{"formula": "CsB3O5", "sg": "P2_12_12_1", "case": "on the r2SCAN structure", "observed": "optical gap 7.42 eV (absorption edge)", "xc": "an optimally tuned hybrid with spin-orbit coupling", "calculated lowest direct bandgap [eV]": 9.38}
{"formula": "GaSiO3", "sg": "P2_1", "xc": "HSE06", "calculated lowest direct bandgap [eV]": 1.66}
{"formula": "LiAc2TaS6", "sg": "R-3", "xc": "HSE06", "calculated lowest direct bandgap [eV]": 1.79, "calculated energy gap including spin-orbit interaction [eV]": 1.70, "calculated direct gap E_g,dir with spin-orbit coupling included [eV]": 1.75}
{"formula": "Zn3BeSe4", "sg": "I-42m", "xc": "HSE06", "calculated lowest direct bandgap [eV]": 2.98, "calculated energy gap including spin-orbit interaction [eV]": 2.84, "calculated direct gap E_g,dir with spin-orbit coupling included [eV]": 2.84}
{"formula": "NaCuHfS3", "sg": "P21/m", "observed": "NaCuHfS3 (Pnma): band gap 1.5 eV (powder, diffuse reflectance)", "xc": "HSE06", "calculated lowest direct bandgap [eV]": 1.33, "calculated energy gap including spin-orbit interaction [eV]": 1.30, "calculated direct gap E_g,dir with spin-orbit coupling included [eV]": 1.33}
{"formula": "CsBiBeS3", "sg": "P2_1/m", "xc": "r²SCAN+rVV10", "calculated lowest direct bandgap [eV]": 2.52, "calculated energy gap including spin-orbit interaction [eV]": 1.64}
{"formula": "Li2AgReCl8", "sg": "P2/m", "xc": "HSE06", "calculated lowest direct bandgap [eV]": 0.87}
{"formula": "NaCdAs", "sg": "P6_3mc", "xc": "r²SCAN+rVV10", "calculated lowest direct bandgap [eV]": 0.18}
{"formula": "MnSc2S4", "sg": "C2/m", "xc": "HSE06", "calculated lowest direct bandgap [eV]": 2.15}
{"formula": "RbBaSb", "sg": "P63/mmc", "xc": "HSE06", "calculated lowest direct bandgap [eV]": 1.09, "calculated energy gap including spin-orbit interaction [eV]": 0.86}
{"formula": "antifluorite Mg2Ge", "sg": "Fm-3m", "observed": "smallest direct gap 1.64 eV (antifluorite, E0 transition at k = 0, tentative assignment, electroreflectance), density 3.09 g/cm³ (cubic)", "xc": "HSE06", "calculated lowest direct bandgap [eV]": 1.72, "crystallographic density D_x [g/cc]": 3.10, "E_hull (compound itself excluded from the hull) [meV per atom]": -74}
{"formula": "Y2CuFeO6", "sg": "P21/c", "xc": "HSE06", "calculated lowest direct bandgap [eV]": 1.87}
{"formula": "Tl2TiO3", "sg": "Pnma", "xc": "HSE06", "calculated lowest direct bandgap [eV]": 2.86, "calculated energy gap including spin-orbit interaction [eV]": 2.72, "calculated direct gap E_g,dir with spin-orbit coupling included [eV]": 2.76}
{"formula": "Na2TcBr6", "sg": "P2_1/c", "xc": "r²SCAN+rVV10", "calculated lowest direct bandgap [eV]": 1.83}
{"formula": "Gd2WO6", "sg": "P212121", "xc": "HSE06", "calculated lowest direct bandgap [eV]": 4.95}
{"formula": "NaCaAsO4", "sg": "Pnma", "xc": "HSE06", "calculated lowest direct bandgap [eV]": 5.71, "calculated energy gap including spin-orbit interaction [eV]": 5.71}
{"formula": "C6H7BrN2O3Pb", "sg": "P2_1/c", "xc": "HSE06", "calculated lowest direct bandgap [eV]": 3.06, "calculated energy gap including spin-orbit interaction [eV]": 3.01, "calculated direct gap E_g,dir with spin-orbit coupling included [eV]": 3.01}
{"formula": "La6Gd2O11", "sg": "P6_3mc", "xc": "HSE06", "calculated lowest direct bandgap [eV]": 1.26}
{"formula": "ordered Hg0.5Zn0.5S", "sg": "R3m", "xc": "HSE06+D3", "calculated lowest direct bandgap [eV]": 1.49, "calculated energy gap including spin-orbit interaction [eV]": 1.48, "crystallographic density D_x [g/cc]": 6.25, "E_hull (compound itself excluded from the hull) [meV per atom]": 36}
{"formula": "SmDy2ErN4", "sg": "P2/m", "xc": "r2SCAN", "remark": "4f levels left out", "calculated lowest direct bandgap [eV]": 0.31}
{"formula": "Ba4TiIr2O10", "sg": "Cmc2_1", "xc": "r2SCAN", "calculated lowest direct bandgap [eV]": 0.59, "calculated energy gap including spin-orbit interaction [eV]": 0.61}
{"formula": "ZrW2O8", "sg": "P-3m1", "observed": "ZrW2O8 (P213): band gap 4.0 eV (powder)", "xc": "HSE06", "calculated lowest direct bandgap [eV]": 5.10, "calculated energy gap including spin-orbit interaction [eV]": 4.97, "calculated direct gap E_g,dir with spin-orbit coupling included [eV]": 4.97}
{"formula": "MnPdTeO6", "sg": "P-31c", "xc": "r²SCAN+U", "calculated lowest direct bandgap [eV]": 1.56}
{"formula": "Sb4Te3S3", "sg": "Cm", "xc": "HSE06", "calculated lowest direct bandgap [eV]": 0.36, "calculated energy gap including spin-orbit interaction [eV]": 0.16}